Calculated properties

r2SCAN meta-GGA run on Cd1 Mg2 O4 Zn1 (#121) finished: rms displacement of O along c at 298 K = 0.091 angstrom, O RMS displacement ⊥ c at 298 K = 0.086 angstrom
r2SCAN meta-GGA run on Ba2 Br1 H3 (#164), applied [11-20]–[1-100] shear of +4.5% finished: wavenumber of the lowest-lying optical phonon at the Brillouin zone centre (negative if imaginary) = 67.32 1/cm, mean electronic dielectric constant ε∞ = 3.929, orientationally averaged refractive index in the long-wavelength limit = 1.982
DFT (PBEsol) run on As1 Mg1 Ru1 (#189) (remark: without LO-TO splitting) finished: top zone-centre optical mode = 304 1/cm
DFT (PBEsol) run on Mg2ZnAl3Sb3Te3 (Cm) finished: directionally averaged hole effective mass (harmonic mean) = 0.200 mₑ, G_VRH = 20.74 GPa, Hill Young's modulus EH = 54.14 GPa, maximum zone-centre vibrational frequency of the computational cell = 306.4 1/cm, mixing energy relative to ZnAlSbTe and MgAlSbTe in the R3m structure = 2.139 meV per atom, Hill-averaged Poisson ratio = 0.306
r²SCAN+rVV10 with HSE06 band edges run on LuS(100)/Li3N(10-10) interface (remark: this method failed a lab check: a barrier's change between two metals on one substrate) finished: Schottky barrier to the conduction band = -0.19 eV, Schottky barrier to the valence band = 2.20 eV
r2SCAN meta-GGA run on Pt2AsP3 (P21) finished: formation energy per atom = -0.73 eV per atom
r2SCAN meta-GGA run on TlAlMo2O8 (P-3m1) (remark: has imaginary modes) finished: highest infrared-active longitudinal optical mode frequency = 1004 1/cm
r²SCAN+U run on Ce1 Nb1 O4(11-1) surface (#15), top layer O, then Ce, from the bulk band edges finished: surface ionization potential = 2.78 eV
r2SCAN meta-GGA run on catamarcaite Cu6GeWS8 finished: electron DOS effective mass = 0.44 mₑ, effective density of states at the conduction band edge at 300 K = 7.4e+18 cm^-3, energy offset of the second conduction band from the first = 0.12 eV, effective mass of holes = 1.5 mₑ, hole DOS effective mass = 2.8 mₑ, effective density of states for holes at T = 300 K = 1.2e+20 cm^-3
r²SCAN+rVV10 shifted to the HSE06 gap run on C22H30O6S2 (P-1) finished: n∞ = 1.76, high-frequency dielectric constant = 3.11, refractive index at 589 nm = 1.87, birefringence Δn at long wavelengths = 0.320, 589 nm birefringence = 0.537, direct optical absorption onset E_onset at 1 μm⁻¹ = 2.78 eV
r²SCAN+rVV10 run on Bi4(P2Se6)3 (P-1) finished: atomic volume = 26.6 Å3/atom; vs measured: volume = 26.32 Å³/atom (293 K, diffraction)
r²SCAN+rVV10 shifted to the HSE06 gap run on LaYTe3 (Pnma) finished: calculated absorption edge offset above Eg = 0.54 eV, direct optical absorption onset E_onset at 10 μm⁻¹ = 2.09 eV, 589 nm absorption coefficient due to k-conserving transitions = 10 per μm, limiting efficiency of a 0.5-micrometre-thick solar cell based on the direct absorption spectrum = 12.3 %
r²SCAN+rVV10 run on Ag1 Ca1 La1 Te3 (#11), for T = 300 K finished: lattice thermal conductivity (kL) = 1.4 W/(m·K), phonon thermal conductivity of the isotopically pure crystal = 1.4 W/(m·K), lattice thermal conductivity including grain-boundary scattering (100 nm grains) = 1.0 W/(m·K), lattice thermal diffusivity αL = 1.1 mm²/s, volumetric specific heat at constant volume = 1.30 MJ/(m³ K), heat-capacity-weighted anharmonic linewidth-to-frequency ratio in percent = 3.2
PBEsol+DMFT run on Mn3Pt2Fe3 (R-3m), at 3 GPa (remark: not the ground state) finished: maximum dynamically screened moment of a d shell in the paramagnetic state = 3.263 μ_B, largest unscreened (instantaneous) d-shell local moment = 3.487 μ_B
HSE06 hybrid DFT run on ilmenite-type MnGeO3 (#148) finished: maximum atomic magnetic moment μ_max = 4.16 μ_B, Js = 0.00 T, lowest energy among non-FM spin configurations, referenced to FM = -50 meV per magnetic atom; vs measured: ordered moment = 4.6 μB (for Mn, 4.2 K, time-of-flight neutron powder diffraction)
r2SCAN meta-GGA run on Tb2O3 (Ia-3) finished: distance between the nearest terbium and oxygen atoms = 2.27 angstrom